At the r2SCAN meta-GGA level, triclinic Y₃K₉Si₁₂O₃₂F₂ in P1̄ shows a mean Bader basin volume (K) of 20.3 Å³, a mean Bader basin volume (Y) of 12.6 Å³, a mean Bader basin volume (Si) of 2.8 Å³, a mean Bader basin volume (O) of 17.4 Å³ and a mean Bader basin volume (F) of 20.4 Å³. According to r2SCAN meta-GGA, monoclinic SnIr₂Ba₂ in C2/c has an electrons per atom (filled shells, Sn 5p) of 3.2 and a band centre from the Fermi level (filled shells, Sn 5p) of -2.71 eV. According to r2SCAN meta-GGA, monoclinic Au₂AgNiBa₈ in P2/m has a bulk modulus of 16 GPa. At the DFT (PBEsol) level, the (001) surface of Ni4CdGa3Pb in P4/nmm (no spin) shows a surface energy of 0.37 J/m2. At the rev-vdW-DF2 level, tetragonal Ni₅SbTe₂ in I4/mmm (at 4 GPa) shows a density of states within about 0.2 eV of the Fermi level of 0.706 states/eV per atom. According to r2SCAN meta-GGA, orthorhombic Ag₃YCa in Cmcm has a mean Bader charge (Ca) of 1.30 e, a mean Bader charge (Y) of 1.71 e and a mean Bader charge (Ag) of -1.00 e. At the r2SCAN+rVV10 level, monoclinic Zn₂BaRb₂S₄ in C2/m shows an electrons per atom (filled shells, S 3p) of 5.3 and a band centre from the valence band top (filled shells, S 3p) of -1.65 eV. At the r2SCAN meta-GGA level, AgCuPO4 in I-4 shows a rms displacement along one axis at 0 K (Ag) of 0.045 Å, a rms displacement along one axis at 0 K (Cu) of 0.046 Å, a rms displacement along one axis at 0 K (P) of 0.042 Å and a rms displacement along one axis at 0 K (O) of 0.061 Å. At the r2SCAN meta-GGA level, Na2CeTiS4 in P2/m shows a volume of 21.8 Å³/atom. At the r2SCAN meta-GGA level, orthorhombic Zn₈Fe in Immm shows a magnetic moment of 0.27 μB/atom. At the r2SCAN meta-GGA level, tetragonal Pd₇Ti in I4/mmm (ε_biax = +2.4% in the (100) plane, all other strains zero) shows a lowest optical phonon at the zone centre (negative if imaginary) of 85.60 cm⁻¹. According to r2SCAN+rVV10, triclinic Dy₂Te₅O₁₃ in P1̄ has an electrons per atom (filled shells, Dy 5d) of 1.2, a band centre from the valence band top (filled shells, Dy 5d) of -3.34 eV, an electrons per atom (filled shells, Te 5s) of 1.4, a band centre from the valence band top (filled shells, Te 5s) of -8.04 eV, an electrons per atom (filled shells, Te 5p) of 1.9 and a band centre from the valence band top (filled shells, Te 5p) of -4.25 eV. When unstrained ZnTe (F-43m) is measured, the electronic permittivity is 7.28 (300 K). When unstrained ZnTe (cubic, F-43m) is measured, the refractive index is 2.7 (at 10600 nm). According to DFT (PBEsol), cubic zinc telluride in F4̄3m (+1.5% shear deformation between [110] and [001]) (remark: doubtful) has a mean electronic relative permittivity of 9.118 and a long-wavelength refractive index (mean over directions) of 3.020. At the r2SCAN meta-GGA level, tetragonal PdRuHf₂Sb₂ in I4̄2d (600 K) shows a lattice thermal conductivity (a) of 6.0 W/(m K), a lattice thermal conductivity (b) of 6.0 W/(m K) and a lattice thermal conductivity (c) of 6.0 W/(m K). According to r2SCAN + SOC, C9H7ClO2 in P21/c has a r2SCAN gap with the coupling of 4.61 eV. In the lab, RhCeAs (Pnma) shows a bulk modulus of 70 GPa (250 K, synchrotron powder XRD in a diamond anvil cell to 2.5 GPa). At the DFT (PBE) level, orthorhombic RhCeAs in Pnma shows a bulk modulus of 103 GPa. According to r2SCAN+rVV10, orthorhombic AuLaBaSe₂S in Cmcm has an energy above hull of 16 meV/atom, a cohesive energy of 4.97 eV/atom, a density of 6.79 g/cm³ and a formation energy with spin-orbit coupling of -1.844 eV/atom. According to r2SCAN+rVV10, triclinic C₁₂H₁₆Cl₄N₂O₆Pd in P1̄ has an elastic constant (C44) of 4.8 GPa, an elastic constant (C55) of 10.9 GPa, an elastic constant (C66) of 10.5 GPa, an elastic constant (C14) of -6.0 GPa, an elastic constant (C15) of 18.9 GPa and an elastic constant (C16) of -18.0 GPa. According to LDA+SOC, orthorhombic Sn₃S in Pmm2 (+3% (001) biaxial strain) has a computed band gap of 0.00 eV. According to r2SCAN meta-GGA, BaAu2F8 in I-4 (remark: signs depend on the cell's orientation) has a Pockels coefficient (r51) of 0.98 pm/V, a Pockels coefficient (r63) of 0.96 pm/V, a Pockels coefficient (r13) of 0.77 pm/V and a Pockels coefficient (r41) of 0.30 pm/V. At the r2SCAN meta-GGA level, trigonal Cu₈HfMg₃ in P3m1 shows a density of 7.48 g/cm³, an energy above competing phases of 4 meV/atom, a cohesive energy of 3.69 eV/atom and a states at Fermi level of 0.50 per eV per atom. At the r2SCAN meta-GGA level, tetragonal gallium vanadate in I4̄ shows a gap slope with pressure of -160 meV/GPa, a computed gap slope with log volume of 1.33 eV, a computed least direct gap slope with log volume of 2.06 eV and a hydrostatic bulk modulus of 8.3 GPa. According to r2SCAN with HSE06 band edges, U-site Ta (TaU) in tetragonal potassium uranate in I4/mmm has a zero phonon line (electron capture at charge 0) of 2.37 eV, a relaxation energy (electron capture at charge 0) of 1.03 eV, a mean phonon energy (electron capture at charge 0) of 48 meV, a lower bound on the Huang Rhys factor (electron capture at charge 0) of 21.6, a classical barrier to nonradiative capture (electron capture at charge 0) of 0.44 eV and an emission peak if radiative (electron capture at charge 0) of 1.34 eV. According to r2SCAN meta-GGA, SrCa4O5 in I4/m (temperature: 300, carriers: electrons, doping: 19) has a ratio of the best axis's peak power factor with electrons at 300 K by AMSET to the worst axis's at that doping of 1.0, a peak figure of merit with electrons at 300 K for an assumed lattice of 0.40, an electrons' deformation potential of 3.0 eV, an electronic permittivity, as AMSET was given it of 3.5, a static permittivity, as AMSET was given it of 16.1 and a polar phonon's effective energy of 65 meV. At the r2SCAN+rVV10 level, non-crystalline (Ta₂O₅)₀.₀₈₉(ZrO₂)₀.₁₆₈(La₂O₃)₀.₀₂₈(TeO₂)₀.₇₁₅ (remark: a learned potential made the glass; this method failed its lab check; its conductivities tend to be low) shows a Allen-Feldman thermal conductivity (100 K) of 0.307 W/(m K), a Allen-Feldman thermal conductivity (150 K) of 0.400 W/(m K), a Allen-Feldman thermal conductivity (200 K) of 0.466 W/(m K), a Allen-Feldman thermal conductivity (250 K) of 0.514 W/(m K), a Allen-Feldman thermal conductivity (400 K) of 0.593 W/(m K) and a Allen-Feldman thermal conductivity (500 K) of 0.618 W/(m K). At the r2SCAN meta-GGA level, rhombohedral Au₄KRb₂Cs in R3̄m shows an energy above hull of 30 meV/atom, a cohesive energy of 2.40 eV/atom, a density of 6.79 g/cm³ and a formation energy with spin-orbit coupling of -0.248 eV/atom. According to HSE06 hybrid DFT, a substitutional Ga impurity next to a substitutional P impurity (GaSi–PSi) in diamond cubic silicon has a net spin moment (charge 0) of 0 μB. According to BLYP, monoclinic PtNi₂IrSc₂ in C2/m (remark: doubtful: it includes the strain energy of another functional's geometry) has an energy of mixing from Sc2IrNi3 and Sc2IrPt3 in the R-3m structure of -56.69 meV/atom. At the DFT (PBEsol) level, trigonal BeCaAsH in P3m1 shows a bulk modulus of 68 GPa. At the DFT (PBEsol) level, L10-ordered IrMn shows a resistivity at 300 K (a) of 8.7 μΩ cm and a resistivity at 300 K (c) of 11 μΩ cm. According to HSEsol, Mg3Ca in Pm-3m (on the lattice of Mg3Y) has a lowest optical phonon at the zone centre (negative if imaginary) of 158.0 cm⁻¹. According to r2SCAN+rVV10 with HSE06 band edges, the cubic mercuric fluoride (111)/cubic rubidium chloride (100) heterojunction has a valence offset (film less substrate) of -0.42 eV and a conduction offset (film less substrate) of -4.22 eV.